When Ge3N2O3 (space group Cmc21) is calculated with GGA-PBEsol, the volume is 10.9 Å^3/atom.

We ran r²SCAN+rVV10 on KNaV₂N₄ (space group P2₁/m, No. 11) and found that its volume is 13.4 Å^3/atom.

We ran PET-OMAD-S (machine-learned potential) on BeZn₃S₄ (space group P4̄3m, No. 215) and found that its volume is 17.8 Å^3/atom.

We ran r²SCAN+D4 on silver tricyanomethanide (space group P2₁/m, No. 11) and found that its volume is 15.3 Å^3/atom.

We ran MACE-MPA-0 (machine-learned potential) on TiNbO₄ (space group Cmmm, No. 65) and found that its volume is 11.5 Å^3/atom.

We ran GGA-PBEsol on rock-salt BaSe (space group Fm-3m) and found that its volume is 35.4 Å^3/atom. Measurements on BaSe (Fm-3m) find a volume of 35.94 Å³/atom (diffraction).

When Pb₂BrCl₃ (space group Pmn2₁, No. 31) is calculated with r²SCAN+rVV10, the volume is 27.5 Å^3/atom.

We ran r²SCAN on Ga₂AlN₃ (space group P3m1, No. 156) (ε_biax = +2% in the (0001) plane) and found that its volume is 11.5 Å^3/atom.

We ran GGA-PBEsol on KTiF5 (space group Imma) and found that its volume is 15.8 Å^3/atom.

We ran rev-vdW-DF2 on KNbS₂ (space group P6₃/mmc, No. 194) and found that its volume is 20.1 Å^3/atom. In experiments on it, the volume is 19.65 Å³/atom (diffraction).

When tin(II) bromide (space group P6₃/m, No. 176) is calculated with r²SCAN+rVV10, the volume is 31.8 Å^3/atom.

We ran GGA-PBE on CdZnTe₂ (space group P4̄m2, No. 115) and found that its volume is 32.8 Å^3/atom.

When SrAg (space group P4/mmm, No. 123) is calculated with PET-OMAD-S (machine-learned potential), the volume is 28.4 Å^3/atom. In the lab, SrAg (Pnma) shows a volume of 31.59 Å³/atom (diffraction).

We ran GGA-PBEsol on BeSO4 (space group I-4) and found that its volume is 11.8 Å^3/atom. Experimentally, it has a volume of 11.59 Å³/atom (diffraction).

We ran RPBE on HfZr₄N₅ (space group Immm, No. 71) and found that its volume is 12.3 Å^3/atom.

We ran r²SCAN on Rb₂ZrSCl₄ (space group P4/mmm, No. 123) and found that its volume is 32.3 Å^3/atom.

When TiB4 (space group Immm) is calculated with GGA-PBE, the volume is 8.6 Å^3/atom.

When LiCe₂Cu₂Si₃ (space group Cmcm, No. 63) is calculated with r²SCAN, the volume is 18.3 Å^3/atom.

We ran r²SCAN+rVV10 on thallium selenite (space group C2, No. 5) and found that its volume is 19.9 Å^3/atom.

We ran MEAM (force field) on L1₁-ordered PtCu (ε_biax = +2% in the (0001) plane) and found that its volume is 14.0 Å^3/atom.

We ran GGA-PBE on lanthanum chromite (space group Pnma, No. 62) and found that its volume is 11.9 Å^3/atom. As measured, it has a volume of 11.77 Å³/atom (diffraction).

We ran GGA-PBE on Ni3Os2Si2O12 (space group C2/m) and found that its volume is 9.6 Å^3/atom.

When rock-salt cesium bromide is calculated with GGA-PBE, the volume is 50.3 Å^3/atom.

We ran r²SCAN on K₂CrVF₆ (space group Fm3̄m, No. 225) and found that its volume is 14.2 Å^3/atom.

We ran PBE+D3(BJ) on MgAgZn₂ (space group Fm3̄m, No. 225) (at p = 4 GPa) and found that its volume is 15.4 Å^3/atom.

We ran GGA-PBE on D022 TaNi₃ and found that its volume is 12.4 Å^3/atom. In the lab, it shows a volume of 12.26 Å³/atom (diffraction).

We ran GGA-PBEsol on Ga4AsN3 (space group P-43m) and found that its volume is 13.8 Å^3/atom.

When low quartz (silica) (ε_biax = +0.5% in the (0001) plane) is calculated with GGA-PBEsol, the volume is 13.0 Å^3/atom. Experiment gives unstrained SiO2 (P3221) a volume of 12.56 Å³/atom (diffraction).

When Ti₂CN (space group P4/nmm, No. 129) (superlattice with 2/2 periodicity) is calculated with GGA-PBEsol, the volume is 9.6 Å^3/atom.

When Na₂LiSbSe₃ (space group P2₁2₁2₁, No. 19) is calculated with r²SCAN+rVV10, the volume is 25.5 Å^3/atom.

We ran SevenNet-0 (machine-learned potential) on Tl2SiF6 (space group Fm-3m) and found that its volume is 18.0 Å^3/atom.

We ran r²SCAN on NaY(CN₂)₂ (space group C2/m, No. 12) and found that its volume is 14.2 Å^3/atom.